Computed values

HSE06 hybrid DFT predicts that MnPaBr6 (R-3) has a largest absolute integrated magnetization in any Mn atomic sphere of 4.56 Bohr magnetons and a largest absolute integrated magnetization in any Pa atomic sphere of 0.99 Bohr magnetons.
r2SCAN+rVV10 gives K3TlS3 (C2/m) a calculated min. direct gap of 2.22 eV and a calculated fundamental gap including spin–orbit effects of 2.22 eV.
r2SCAN+rVV10 predicts that BiSbTe2S (R3m) (at 300 K) has a phononic part of the thermal conductivity of 1.5 W/m-K, a κ$_{lat}$ without phonon-isotope scattering of 1.5 W/m-K, a κ$_{lat}$ (grain size 100 nm) of 1.1 W/m-K, a lattice thermal diffusivity (D$_{lat}$) of 1.1 mm²/s, a constant-volume heat capacity of 1.31 MJ/(m³ K) and a heat-capacity-weighted anharmonic linewidth-to-frequency ratio in percent of 4.2.
r2SCAN meta-GGA predicts that rhombohedral Ce$_3$Li$_4$Se$_8$Zr (R$\bar{3}$m) has a net magnetic moment μ of 0.25 Bohr magnetons per atom.
HSE06+D3 gives α-MoO3 (Pnma) a mean atomic volume of 12.6 Å³/atom. Experimentally, it has a volume of 12.68 Å³/atom (293 K, diffraction).
r2SCAN meta-GGA predicts that tetragonal C$_2$CuNa (P4/mmm) ((110) in-plane biaxial strain of +2%) has a lowest Γ-point phonon frequency excluding acoustic modes (imaginary reported as negative) of 98.04 1/cm.
r2SCAN meta-GGA gives rhombohedral GeNa$_2$S$_4$Sr (R3c) a Ge–S nearest-neighbor distance of 2.21 Å, a Na–S nearest-neighbor distance of 2.80 Å and a Sr–S nearest-neighbor distance of 3.00 Å.
r2SCAN meta-GGA gives orthorhombic BiO$_6$Sr$_2$V (Cmc2$_1$) a bulk modulus K of 58 GPa.
HSE06 + spin-orbit coupling predicts that the junction between Al$_x$Ga$_{1-x}$As (x = 0.6875) and Al$_x$Ga$_{1-x}$As (x = 0.25) on a (110) GaAs substrate has a ΔE$_c$ (Al$_{0.25}$Ga$_{0.75}$As relative to Al$_{0.6875}$Ga$_{0.3125}$As) of -0.076 eV, a ΔE$_v$ (Al$_{0.6875}$Ga$_{0.3125}$As relative to Al$_{0.25}$Ga$_{0.75}$As) of -0.249 eV, a calculated band gap of Al$_{0.6875}$Ga$_{0.3125}$As of 1.950 eV and a calculated band gap of Al$_{0.25}$Ga$_{0.75}$As of 1.624 eV.
r2SCAN meta-GGA predicts that monoclinic B$_2$NiPt$_3$ (Pm) has a real part of the dielectric constant at a wavelength of 633 nm of 4.5 and an absorptive part ε$_2$ of the complex permittivity for 633 nm light of 15.
HSE06 hybrid DFT predicts that orthorhombic Ba$_{11}$P$_{10}$ (Immm) has a calculated min. direct gap of 1.28 eV and a calculated fundamental gap including spin–orbit effects of 1.21 eV.
r2SCAN+U predicts that rhombohedral Fe$_2$LaO$_6$Sr (R32) has a CIELAB lightness L* of 47, a CIE a* of 0.00, a CIE b* of -10 and a chroma C* of 10.
r2SCAN meta-GGA predicts that hexagonal AlB$_6$Nb$_2$ (P6/mmm) has an electronic density of states at the Fermi level N(E$_F$) of 0.23 per eV per atom.
r2SCAN meta-GGA gives hexagonal AlAuSc (P$\bar{6}$2c) (remark: metallic, and in good metals electrons carry most of the heat) a B/G ratio of 2.55, a v$_l$ of 4.64 km/s, a shear-wave speed c$_s$ of 2.35 km/s, a mean sound speed of 2.64 km/s, a Debye temp. of 298 K and a lower limit of lattice thermal conductivity of 0.75 W/m-K.
r2SCAN + spin-orbit coupling gives monoclinic As$_3$Ba$_3$Y (P2$_1$/c) a hole-band spin splitting of 0.00 meV, a k-linear spin-splitting coefficient of the valence band of 0.00 eV Å, a spin splitting of the conduction band of 0.00 meV and a conduction-band spin-splitting constant α of 0.00 eV Å.
DFT (PBEsol) gives rhombohedral Ca$_2$LaNbO$_6$ (R3) ((0001) in-plane biaxial strain of -1%) a lowest Γ-point phonon frequency excluding acoustic modes (imaginary reported as negative) of 133.5 1/cm, a mean high-frequency relative permittivity of 4.539, a n$_∞$ (orientational average) of 2.130 and a linear birefringence (e-ray index minus o-ray index) of -0.039.